First-principles data

r2SCAN+rVV10 run on LiZnAuS2 (space group No. 49) finished: V/N = 21.4 Å3/atom
r2SCAN run on AgAlTe2 (space group P-4m2), temperature: 300, carriers: holes, doping: 19 finished: AMSET hole mobility along the second-best axis at room temperature = 191 cm²/(V s), fraction of hole scattering due to polar phonons in the pure crystal at room temperature = 94 %, hole POP scattering rate at room temperature (undoped crystal) = 22.3 per ps, hole drift mobility μ computed using AMSET at a carrier density of 10¹⁹ cm⁻³ and 300 K = 100 cm²/(V s), AMSET electrical conductivity at room temperature for a hole concentration of 10¹⁹ cm⁻³ = 160 S/cm, hole deformation potential = 2.3 eV
r2SCAN run on (11-20) CdZn4S5 surface (space group No. 160), d_slab = 7.7 Å finished: calculated VBM–CBM gap = 2.73 eV [experiment: CdZn4S5 (alloy, F-43m): band gap 3.25 eV (film, 190 nm, optical absorption)]
LAK run on MgZnTe2 (space group P-4m2), -3% biaxial strain in the (001) plane finished: V/N = 31.5 Å3/atom
r2SCAN+rVV10 run on NaSnN (space group P63mc) finished: shear modulus = 26 GPa, modulus of elasticity in tension = 69 GPa
LDA run on (001) ZrVP surface (space group No. 62), d_slab = 15.6 Å finished: vacuum work function = 3.58 eV
r2SCAN run on Li2ZrSiO5 (space group P-1) finished: formation energy = -3.02 eV per atom
r2SCAN run on Ag2PbBr4 (space group I4/mmm), no spin finished: crystal density = 6.03 g/cm³
PBEsol run on rock-salt scandium arsenide (space group No. 225) finished: V/N = 19.9 Å3/atom [experiment: volume 20.39 Å³/atom (diffraction)]
r2SCAN run on smithsonite (ZnCO3) (space group R-3c) finished: crystal density = 4.46 g/cm³, energy relative to competing phases = -99 meV per atom [experiment: density 4.4 g/cm³ (hexagonal, 293 K)]
MS2 run on Na4H3I (space group No. 221) finished: conduction-band effective mass = 0.52 m_e
SevenNet-0+D3(BJ) (machine-learned potential) run on BiSbTe3 (space group No. 8), atomically thin sheet, 2-layer-thick film finished: cleavage energy Ecl = 0.43 J/m^2